According to DFT (r2SCAN), CaAu2Zn6 (#123) has a reflectance trough wavelength of 530 nm and a reflectance at the dip of 62 %. At the DFT (r2SCAN) level, CePdSb2 (#129) shows a 5d orbital population per Ce atom (occupied states) of 2.2, a barycentre of the filled part of the Ce 5d band referenced to the Fermi energy of -2.56 eV, a 4f orbital population per Ce atom (occupied states) of 1.2, a barycentre of the filled part of the Ce 4f band referenced to the Fermi energy of -0.43 eV, a 4d orbital population per Pd atom (occupied states) of 9.3 and a barycentre of the filled part of the Pd 4d band referenced to the Fermi energy of -3.18 eV. At the r²SCAN+U level, alluaudite Na2MnFe2(PO4)3 shows a computed direct band gap of 0.52 eV. According to r²SCAN+rVV10, Ti2AsTe6 (#12) has a 3d orbital population per Ti atom (occupied states) of 2.8, a barycentre of the filled part of the Ti 3d band referenced to the Fermi energy of -2.11 eV, a 4s orbital population per As atom (occupied states) of 1.9, a barycentre of the filled part of the As 4s band referenced to the Fermi energy of -10.81 eV, a 4p orbital population per As atom (occupied states) of 3.0 and a barycentre of the filled part of the As 4p band referenced to the Fermi energy of -4.32 eV. At the DFT (r2SCAN) level, Au2GeSb (#166) shows an atomic volume of 21.1 Å³/atom. At the DFT (r2SCAN) level, a randomly mixed alloy of Sr4Ir0.75Pd0.25O6 (#167) shows a ΔH_mix of 0.2 meV/atom, a regular-solution interaction parameter of 0.011 eV per shared site, a spin magnetisation per atom of 0.07 Bohr magnetons per atom, a ρ of 6.30 g/cm³ and a departure of the cell volume from Vegard's law (positive if larger) of 0.0 %. According to DFT-PBE, chalcopyrite AgGaSe2 has an elastic constant C33 of 61.1 GPa, an elastic constant C44 of 23.0 GPa and an elastic constant C66 of 26.2 GPa. In experiments on AgGaSe2 (I-42d), the C33 is 70.7 GPa (inelastic neutron scattering), the C44 is 21.2 GPa (inelastic neutron scattering) and the C66 is 24.7 GPa (inelastic neutron scattering). At the r²SCAN+rVV10 level, 6H SiC(0001)B on Fd-3m ZnGa2O4(111) shows a separation work of 4.16 J m⁻² and a shortest nearest-neighbor distance across the interface of 1.69 Å. According to r²SCAN+rVV10 with HSE06 band edges, a Mg_i center in ordered MgTe0.75S0.25 (#31) (remark: further charges may be stable) has a no. of unpaired electrons for defect charge +2 of 0.00, a no. of unpaired electrons for defect charge +1 of 1 and a no. of unpaired electrons for defect charge 0 of 0.00. At the DFT (r2SCAN) level, CaAlAsO (#186) shows an averaged Ca self-IFC of 93 N/m, an averaged Al self-IFC of 245 N/m, an averaged As self-IFC of 162 N/m and an averaged O self-IFC of 178 N/m. At the DFT (r2SCAN) level, Ru6Al5Si (#65) shows a reflectance trough wavelength of 570 nm and a reflectance at the dip of 20 %. According to r²SCAN+U, hexagonal CuFeO2 (at 300 K) has a lattice thermal conductivity along the a axis within a single 100 nm grain of 8.4 W m-1 K-1, a lattice thermal conductivity along the b axis within a single 100 nm grain of 8.4 W m-1 K-1 and a single-grain lattice thermal conductivity κ_l (c axis, 100 nm grain) of 17 W m-1 K-1. At the DFT (r2SCAN) level, Lu2GeO5 (#15) (at 600 K) shows a median mean free path (MFP) of heat-conducting phonons of 9.6 nm, a median v_g of heat-carrying phonons of 2.3 km s⁻¹ and a median lifetime of heat-carrying phonons of 3.9 ps. At the r²SCAN+rVV10 level, the (201) surface of Ag3VSe2S2 (Cmm2) (ending in 2 S over V, from the bulk band edges) shows a surface ionization potential (IP) of 5.90 eV. According to r²SCAN shifted to the HSE06 gap, CuAlTeO6 (#102) has a real part of the refractive index at 589 nm with the electric field perpendicular to c of 2.81 and a c-axis refractive index at 589 nm of 2.63. According to r²SCAN+rVV10, AuSn2GeTe4 (#10) has a 5d orbital population per Au atom (occupied states) of 9.7, a barycentre of the filled part of the Au 5d band referenced to the Fermi energy of -4.14 eV, a 5s orbital population per Sn atom (occupied states) of 1.8, a barycentre of the filled part of the Sn 5s band referenced to the Fermi energy of -6.60 eV, a 5p orbital population per Sn atom (occupied states) of 2.1 and a 4s orbital population per Ge atom (occupied states) of 1.9. According to r²SCAN+rVV10, I-42d AgInTe2(001) covered by P-3m1 PtSe2(0001) has a shortest nearest-neighbor distance across the interface of 3.27 Å and an interfacial dipole of 0.15 eV. At the r²SCAN+rVV10 with HSE06 band edges level, Immm RbO(011) on I4/mmm Li2CN2(100) shows a valence-band edge of RbO above that of Li2CN2 of 2.23 eV and a conduction-band edge of RbO above that of Li2CN2 of 0.81 eV. At the r²SCAN+rVV10 with HSE06 band edges level, Fm-3m SrSe(100) on P42/mnm TiO2(100) shows a valence-band edge of SrSe above that of TiO2 of 2.20 eV and a conduction-band edge of SrSe above that of TiO2 of 1.77 eV. According to DFT (r2SCAN), CdO (Fm-3m) has a shear elastic modulus of 53.5 GPa, a Young's modulus (Y) of 143 GPa, a Poisson ratio of 0.34, a ρ of 8.18 g/cm³, a bulk modulus of elasticity of 149 GPa and a universal anisotropy index A^U of 0.00. Measurements on it find a density of 8150 kg/m³ (cubic, 298 K) and a bulk modulus of 140 GPa. At the r²SCAN+rVV10 level, YbGeBr4 (P2/m) shows a ΔH_f of -1.37 eV atom⁻¹. According to DFT (r2SCAN), Pt2Te (#194) has a mean vibrational wavenumber of the Pt sublattice of 108 cm-1 and a mean vibrational wavenumber of the Te sublattice of 128 cm-1. At the PBEsol+D4 level, ordered CsLi2P0.5Sb0.5 (#25) (remark: without LO-TO splitting) shows an ω_max(Γ) of 458 cm-1. At the DFT (r2SCAN) level, La4RuIn12 (#229) shows a reflectance (λ = 450 nm) of 61 %, a reflectance (λ = 550 nm) of 60 %, a reflectance (λ = 633 nm) of 60 % and a reflectance (λ = 650 nm) of 60 %. According to DFT (r2SCAN), Fe2CoGa (#216) has a ρ of 8.49 g/cm³, a formation energy with respect to competing phases of 69 meV/atom, an atomisation energy per atom of 4.34 eV atom⁻¹ and a density of states at the Fermi level of 0.69 per eV per atom. According to rVV10, HfH2Se2 (#12) has an atomic volume of 21.2 Å³/atom. At the DFT (r2SCAN) level, LiAgP2 (Cc) shows a computed direct band gap of 0.80 eV. At the HISS level, SrGeBr6 (#225) (remark: doubtful) shows a hole conductivity effective mass (directional harmonic mean) of 1.555 m0. At the DFT (r2SCAN) level, Sc6PtSn2 (P-62m) shows a reflectance (λ = 450 nm) of 39 %, a reflectance (λ = 550 nm) of 41 %, a reflectance (λ = 633 nm) of 42 % and a reflectance (λ = 650 nm) of 44 %. According to r²SCAN with HSE06 band edges, a S_Se center in Cu2HgSnSeS3 (#8) (in the growth that favours it most) (remark: Its formation energy is below zero at every Fermi level, so either the crystal takes up this defect in bulk, or a competing phase that would limit it isn't listed) has a defect formation enthalpy with the Fermi energy at midgap of -0.13 eV. According to DFT (r2SCAN), the (110) surface of LuCoC (P21/c) (no spin) has a work function Φ of 3.15 eV. At the r²SCAN+rVV10 level, (H3O)Na3(UO2)2(SeO3)4·H2O (#2) shows an energy above the convex hull of 0.0 meV/atom, an atomisation energy per atom of 4.52 eV atom⁻¹, a ρ of 4.53 g/cm³ and an E_form (SOC) of -1.737 eV atom⁻¹.